DFT results

C$_{6}$H$_{4}$BF$_{3}$N$_{2}$Se (P$\bar{1}$); r2SCAN+rVV10; hole mass (at 5° from [111]) 2.6 m_e; hole mass (at 8° from a) 5.8 m_e; hole mass (at 4° from [01−1]) 30 m_e
ScMgZnAl (Pmmm); r2SCAN meta-GGA; interband ε2 (0.5 eV) 37; interband ε2 (0.75 eV) 30; interband ε2 (1 eV) 25; interband ε2 (1.25 eV) 19; interband ε2 (1.5 eV) 20; interband ε2 (2 eV) 20
BaSrMgBi$_{2}$ (Cmc2$_{1}$); r2SCAN and r2SCAN+rVV10 (remark: signs depend on the cell's orientation); electrons' part of the Pockels coefficient (r23) -0.81 pm/V; electrons' part of the Pockels coefficient (r33) 0.64 pm/V; electrons' part of the Pockels coefficient (r42) -0.82 pm/V; electrons' part of the Pockels coefficient (r13) 0.17 pm/V; electrons' part of the Pockels coefficient (r51) 0.17 pm/V
Ag$_{2}$NiFeSe$_{4}$ (I$\bar{4}$); r2SCAN+rVV10; formation energy -0.19 eV per atom
Y$_{2}$Ti$_{2}$O$_{5}$Se$_{2}$ (I4/mmm); r2SCAN + spin-orbit coupling (remark: The undoped crystal's own electrons and holes change the coefficient by 10 μV/K or more up to 10¹⁹ per cm³ at 600 K and up to 10²⁰ at 900 K, and the second set's often at heavier doping and lower temperature too. Those values, of which some even have their sign reversed, hang on the gap, and on giving electrons and holes the same relaxation time. r2SCAN usually makes a gap too narrow. HSE06 gives these bands a gap of 1.13 eV); undoped conductivity over relaxation time (a, 300 K) 0.0017 ×10¹⁸ per Ω m s; undoped conductivity over relaxation time (a, 600 K) 0.20 ×10¹⁸ per Ω m s; undoped conductivity over relaxation time (a, 900 K) 1.2 ×10¹⁸ per Ω m s; undoped conductivity over relaxation time (c, 300 K) 1.1e-06 ×10¹⁸ per Ω m s; undoped conductivity over relaxation time (c, 600 K) 0.0029 ×10¹⁸ per Ω m s; undoped conductivity over relaxation time (c, 900 K) 0.036 ×10¹⁸ per Ω m s
Ta$_{2}$V (P4/nmm), at the lattice parameters of Ta$_{2}$Mo; PET-OMat-S (machine-learned potential); lowest optical phonon at the zone centre (negative if imaginary) 43.59 cm⁻¹
MnSnS$_{4}$ (P2/m), nanosheet, layer count 3; DFT-LDA; work function 6.33 eV
Ba4Cu3Ge20 (Pm-3n); r2SCAN+D3; volume 22.2 Å³ per atom; vs measured: volume 22.53 Å³/atom (diffraction)